- Co<sub>3</sub>Ga in Pm-3m, cubic: PBEsol+DMFT electronic heat capacity coefficient γ 48.20 mJ/(mol K²)
- delafossite PdCoO<sub>2</sub>, [1-100]–[0001] shear strain: +3.6%: PBEsol+DMFT electronic heat capacity coefficient γ 1.456 mJ/(mol K²); vs experiment: unstrained PdCoO2 (R-3m): Sommerfeld coefficient = 1.28 mJ/(mol K²)
- Al<sub>5</sub>MoRh<sub>4</sub> in P4/mmm, tetragonal, fixed Ti<sub>5</sub>MoRh<sub>4</sub> cell: PBEsol+DMFT electronic heat capacity coefficient γ 22.97 mJ/(mol K²)
- Sc<sub>3</sub>RhZn<sub>2</sub> in P4/mmm, tetragonal: PBEsol+DMFT electronic heat capacity coefficient γ 10.572 mJ/(mol K²)
- LaPtPdIn in P63mc: PBEsol+DMFT electronic heat capacity coefficient γ 5.084 mJ/(mol K²)
- WMoSiGe<sub>3</sub> in Amm2, orthorhombic: PBEsol+DMFT electronic heat capacity coefficient γ 1.788 mJ/(mol K²)
- Nb5MoSn2 in P-4m2: PBEsol+DMFT electronic heat capacity coefficient γ 27.792 mJ/(mol K²)
- Co<sub>8</sub>N in Fm-3m, cubic: PBEsol+DMFT electronic heat capacity coefficient γ 151.38 mJ/(mol K²)
- V<sub>2</sub>MoSe<sub>6</sub> in P-6m2, hexagonal, +1% axial strain in the [11-20] direction: PBEsol+DMFT electronic heat capacity coefficient γ 30.879 mJ/(mol K²)
- VCo in Pm-3m: PBEsol+DMFT electronic heat capacity coefficient γ 26.20 mJ/(mol K²)
- WMoGe<sub>2</sub>Si<sub>2</sub> in Cm, monoclinic: PBEsol+DMFT electronic heat capacity coefficient γ 1.428 mJ/(mol K²)
- IrRhCoAl3 in P4mm, (110) surface, 8.3 Å film: PBEsol+DMFT electronic heat capacity coefficient γ 11.214 mJ/(mol K²)
- LaCr2P2 in I4/mmm, (101) surface, 3.6 Å film: PBEsol+DMFT electronic heat capacity coefficient γ 23.510 mJ/(mol K²)
- Ti2SSeTe2 in Pm, lattice fixed to that of Hf2SSeTe2: PBEsol+DMFT electronic heat capacity coefficient γ 1.770 mJ/(mol K²)
- NbGeO<sub>4</sub> in Cmmm, orthorhombic: PBEsol+DMFT electronic heat capacity coefficient γ 5.238 mJ/(mol K²)
- W<sub>3</sub>TiS<sub>8</sub> in P-6m2, hexagonal: PBEsol+DMFT electronic heat capacity coefficient γ 3.26 mJ/(mol K²)
- CaRuSi<sub>3</sub> in Cmmm, orthorhombic: PBEsol+DMFT electronic heat capacity coefficient γ 6.080 mJ/(mol K²)
- RuIrGa<sub>2</sub> in P4/mmm, tetragonal: PBEsol+DMFT electronic heat capacity coefficient γ 2.924 mJ/(mol K²)
- HfNiP in P-6m2, hexagonal, under biaxial strain of +2.4% in the (0001) plane: PBEsol+DMFT electronic heat capacity coefficient γ 4.683 mJ/(mol K²)
- NiRh<sub>2</sub> in Immm, orthorhombic: PBEsol+DMFT electronic heat capacity coefficient γ 16.299 mJ/(mol K²)
- Nb<sub>4</sub>SiC<sub>2</sub>P in P-6m2, hexagonal: PBEsol+DMFT electronic heat capacity coefficient γ 6.824 mJ/(mol K²)
- Rh4Zn3As in I4/mmm: PBEsol+DMFT electronic heat capacity coefficient γ 4.568 mJ/(mol K²)
- V6MoSi in Pm-3: PBEsol+DMFT electronic heat capacity coefficient γ 12.592 mJ/(mol K²)
- MoSi in P213: PBEsol+DMFT electronic heat capacity coefficient γ 3.652 mJ/(mol K²)